Simulation summary

DFT-r2SCAN gives tetragonal Ti5TaPt2 (space group #115) a plasma frequency ω_p of 3.34 eV, an rms band velocity at the Fermi level of 3.08 ×10⁵ m/s, a product of resistivity and mean free path of 14.6 ×10⁻¹⁶ Ω m², a minimum unscreened plasma frequency of 3.11 eV, a largest intraband plasma frequency of 3.45 eV and a resistivity–mean free path product along the best axis of 13.9 ×10⁻¹⁶ Ω m².
DFT-r2SCAN predicts that tetragonal Ta2MnRu (space group #123) has an interband ε_2 at 3 eV of 26 and an interband ε_2 at 5 eV of 15.
r2SCAN with HSE06 band edges gives F on O's site in Bi2Si2O7 (space group C2/m) (site 8j at 0.25 0.15 0.25) (remark: further charges may be stable) a zero-phonon line for hole capture in charge state 0 of 2.55 eV, a Franck–Condon shift for hole capture at charge 0 of 1.60 eV, a mean phonon energy E_ph for capture of a hole by the 0 charge state of 43 meV, a S (Huang–Rhys, lower bound) for h⁺ capture at q = 0 of 37.4, a classical barrier for nonradiative hole capture in charge state 0 of 0.14 eV and an E_em (radiative h⁺ capture, initial charge 0) of 0.95 eV.
DFT-PBEsol gives tetragonal AgNi2VS4 (space group #111) (ε_[110] = -1.2%, uniaxial) a lowest q = 0 optical phonon frequency ν_opt (minus sign if imaginary) of 63.40 cm^-1.
r2SCAN+SOC predicts that Fr3RbAg4 (space group Pmmm) has a volume per atom of 43 Å³ per atom.
r2SCAN+U gives tetragonal CuFeO2 (cuprous ferrite) (space group #119) a largest atom-resolved magnetic moment of 3.71 μ_B, a J_s of 0.00 T and an energetic preference for ferromagnetism over the lowest-lying alternative ordering of -236 meV per magnetic atom. When CuFeO2 (delafosite, R-3m) is measured, the ordered moment is 4.4 μB (for Fe). When CuFeO2 (delafossite, rhombohedral, R-3m) is measured, the saturation moment per atom is 1.25 μB (powder, in a saturating field, 8 K, pulsed-field magnetization).
DFT-PBEsol predicts that tetragonal Nb3Ru4Cu (space group #139) (-1.2% biaxial strain parallel to (001)) has a lowest q = 0 optical phonon frequency ν_opt (minus sign if imaginary) of 94.98 cm^-1.
r2SCAN+rVV10 predicts that monoclinic KCu2IBrCl (space group #11) has a calculated band gap E_g of 2.4 eV.
r2SCAN+rVV10 predicts that a-C3H (ρ = 1.807 g/cm³) (remark: a learned potential made the glass) has a c_v (harmonic, 100 K) of 0.196 J g⁻¹ K⁻¹, a c_v (harmonic, 150 K) of 0.359 J g⁻¹ K⁻¹, a c_v (harmonic, 200 K) of 0.535 J g⁻¹ K⁻¹, a c_v (harmonic, 250 K) of 0.715 J g⁻¹ K⁻¹, a c_v (harmonic, 300 K) of 0.893 J g⁻¹ K⁻¹ and a c_v (harmonic, 400 K) of 1.22 J g⁻¹ K⁻¹.
DFT-r2SCAN gives RaPbSeO6 (space group P312) (on the lattice of RaPbTeO6) a lowest q = 0 optical phonon frequency ν_opt (minus sign if imaginary) of 65.89 cm^-1, an orientationally averaged electronic relative permittivity ε_r,∞ of 4.012 and a n_avg (long-wavelength limit, mean over directions) of 2.003.
r2SCAN+rVV10 predicts that a-Ge–Sb–Te–Se (37 at.% Ge, 14 at.% Sb, 39 at.% Te and 10 at.% Se) (remark: a learned potential made the glass; this method failed its lab check; its conductivities tend to be low) has an Allen-Feldman thermal conductivity at 300 K of 0.177 W m⁻¹ K⁻¹ and a thermal diffusivity at 300 K of 0.134 mm²/s.
r2SCAN+rVV10 predicts that orthorhombic LiYbSb (space group #62) has a shear elastic modulus of 34 GPa and an E of 81 GPa.
r2SCAN+U gives Ge2V2O7 (space group C2/c) (at 300 K) a 50% quantile of the κ_L-weighted phonon frequency distribution of 49 cm^-1 and a 90% quantile of the κ_L-weighted phonon frequency distribution of 195 cm^-1.
r2SCAN+rVV10 gives RbAg2ReCl8 (space group P-1) an enthalpy of formation of -1.0 eV atom⁻¹.
DFT-r2SCAN predicts that orthorhombic LaAgSi (space group #71) has a 3p-projected electron count per Si site in the occupied bands of 3.1 and a normalized first moment of the occupied Si 3p projected density of states about E_F of -2.45 eV.
r2SCAN+U predicts that rhombohedral K2MnGeF6 (space group #148) has an electron DOS mass m_de of 1.4 m_e, an effective conduction band density of states (300 K) of 4e+19 per cm³, a spacing of the two lowest conduction bands in the spin channel of the CBM of 0.17 eV, a m_h of 2.1 m_e, an effective hole mass for density of states calculations of 4.5 m_e and an effective valence band density of states (300 K) of 2.4e+20 per cm³.
DFT-r2SCAN predicts that tetragonal Ta4Co5Sb5 (space group #82) has an ab-plane hole mass of 3.4 m_e and a hole effective mass along the c axis of 1.6 m_e.
DFT-PBEsol predicts that tetragonal Tl2NiCl5 (space group #107) has a direction-averaged hole mass m_h (harmonic mean) of 2.524 m_e, a modulus of rigidity (Hill average) of 3.18 GPa, a Hill-averaged Young's modulus of 9.02 GPa, a stiffness matrix element C11 of 25.81 GPa, a stiffness matrix element C12 of 14.32 GPa and a stiffness matrix element C13 of 15.91 GPa.
DFT-r2SCAN predicts that tetragonal Ba2Pd3AuIn4 (space group #115) has a resistivity × MFP, worst axis of 29.1 ×10⁻¹⁶ Ω m².
r2SCAN+SOC gives holes in LiNO3 (space group R-3c) a thermopower at 900 K for a doping level of 1e+18 cm⁻³ of 914 uV/K, a thermopower at 900 K for a doping level of 1e+19 cm⁻³ of 716 uV/K, a thermopower at 900 K for a doping level of 1e+20 cm⁻³ of 517 uV/K and a thermopower at 900 K for a doping level of 1e+21 cm⁻³ of 318 uV/K.
DFT-r2SCAN gives tetragonal CdBeS2 (space group #115) an electric field gradient V_zz at Cd of -8.54 ×10²¹ V/m², an EFG asymmetry parameter η at the Cd site of 0.00, an electric field gradient V_zz at Be of 0.17 ×10²¹ V/m², an EFG asymmetry parameter η at the Be site of 0.00, an abs(C_Q) for Be of 0.217 MHz and a highest Be NQR frequency of 0.109 MHz.
DFT-r2SCAN gives Pt2Cu (space group Pnma) a 5d-projected electron count per Pt site in the occupied bands of 9.0, a normalized first moment of the occupied Pt 5d projected density of states about E_F of -3.42 eV, a 3d-projected electron count per Cu site in the occupied bands of 9.8 and a normalized first moment of the occupied Cu 3d projected density of states about E_F of -2.25 eV.
DFT-HSE06 gives monoclinic CuIrS2 (space group #10) a volume per atom of 17 Å³ per atom.
DFT (LDA) predicts that rhombohedral Sc2GeSe (space group #166) (strained +2.25% in shear between [0001] and [1-100]) has a N(E) within ~0.2 eV of E_F of 0.252 states/eV per atom, a Fermi-surface average of v_F of 5.041 10⁵ m/s, an E_strained − E_unstrained of 2.362 meV atom⁻¹ and a shearing stress (τ) of 1.737 GPa.